First-principles data

[r2SCAN meta-GGA] ZrO2 (space group P42/nmc), under 10 GPa: lowest zone-center optical phonon frequency (negative if imaginary) = 155.6 cm-1, mean coefficient of linear thermal expansion at T = 300 K = 7.239 ×10⁻⁶ K⁻¹, CTE perpendicular to c at 300 K = 6.606 ×10⁻⁶ K⁻¹, c-axis coefficient of thermal expansion (CTE) at 300 K = 8.503 ×10⁻⁶ K⁻¹, Grüneisen constant γ at 300 K = 1.827, heat capacity at constant pressure (300 K) = 55.53 J/(mol K) [observed: ZrO2 (tetragonal, P42/nmc) at ambient pressure: linear thermal expansion coefficient = 10 10⁻⁶/K (ceramic, yttria-stabilised (Y-TZP)), linear thermal expansion coefficient = 10.5 10⁻⁶/K (ceramic, 303 to 873 K, Y2O3-stabilised (Y-TZP)), linear thermal expansion coefficient = 11.4 10⁻⁶/K (along c, yttria-stabilised), heat capacity = 51.6 J/(mol K) (ceramic, 298 K)]
[PET-OMAD-S (machine-learned potential)] Mg3PCl3 (space group Pm-3m): lowest zone-center optical phonon frequency (negative if imaginary) = 90.45 cm-1, mean coefficient of linear thermal expansion at T = 300 K = 19.50 ×10⁻⁶ K⁻¹, Grüneisen constant γ at 300 K = 1.662, heat capacity at constant pressure (300 K) = 166.04 J/(mol K), S_298.15 = 213.43 J/(mol K)
[r2SCAN meta-GGA] antifluorite Mg2Ge (space group Fm-3m): lowest zone-center optical phonon frequency (negative if imaginary) = 221.8 cm-1, mean coefficient of linear thermal expansion at T = 300 K = 14.29 ×10⁻⁶ K⁻¹, Grüneisen constant γ at 300 K = 1.361, heat capacity at constant pressure (300 K) = 70.20 J/(mol K), S_298.15 = 86.04 J/(mol K) [observed: linear thermal expansion coefficient = 15 10⁻⁶/K (300 K, quoted from Chung et al.), Grüneisen parameter = 1.38 (high-temperature value, thermal expansion), heat capacity = 16.62 cal/(mol K) (298 K), standard entropy = 20.67 cal/(mol K) (298 K)]
[DFT (PBEsol)] TiN (space group Pm-3m): lowest zone-center optical phonon frequency (negative if imaginary) = 194.4 cm-1, mean coefficient of linear thermal expansion at T = 300 K = 7.809 ×10⁻⁶ K⁻¹, Grüneisen constant γ at 300 K = 1.719, heat capacity at constant pressure (300 K) = 41.98 J/(mol K), S_298.15 = 39.00 J/(mol K) [observed: TiN (Fm-3m): linear thermal expansion coefficient = 9.35 10⁻⁶/K (298 to 1373 K), heat capacity = 8.86 cal/(mol K) (298.15 K, low-temperature calorimetry), standard entropy = 30.3 J/(mol K) (298 K)]
[PET-OMAD-S (machine-learned potential)] Ag3TaSe2Te2 (space group Cmm2): lowest zone-center optical phonon frequency (negative if imaginary) = 36.85 cm-1, mean coefficient of linear thermal expansion at T = 300 K = 16.71 ×10⁻⁶ K⁻¹, Grüneisen constant γ at 300 K = 0.859, heat capacity at constant pressure (300 K) = 194.88 J/(mol K), S_298.15 = 346.24 J/(mol K)
[DFT (PBEsol)] B4 MgSe: lowest zone-center optical phonon frequency (negative if imaginary) = 53.87 cm-1, mean coefficient of linear thermal expansion at T = 300 K = 4.049 ×10⁻⁶ K⁻¹, Grüneisen constant γ at 300 K = 0.399, heat capacity at constant pressure (300 K) = 46.06 J/(mol K), S_298.15 = 66.84 J/(mol K) [observed: MgSe (phase not stated): standard entropy = 62.8 J/(mol K) (298 K); MgSe (rock salt, Fm-3m): heat capacity = 47.98 J/(mol K) (298 K)]
[r2SCAN meta-GGA] InAl4N5 (space group I-4): lowest zone-center optical phonon frequency (negative if imaginary) = 204.8 cm-1, mean coefficient of linear thermal expansion at T = 300 K = 3.181 ×10⁻⁶ K⁻¹, Grüneisen constant γ at 300 K = 0.801, heat capacity at constant pressure (300 K) = 158.7 J/(mol K), S_298.15 = 119.9 J/(mol K)
[DFT (PBEsol)] Ca3MgO (space group Pm-3m): lowest zone-center optical phonon frequency (negative if imaginary) = 153.5 cm-1, S_298.15 = 160.10 J/(mol K)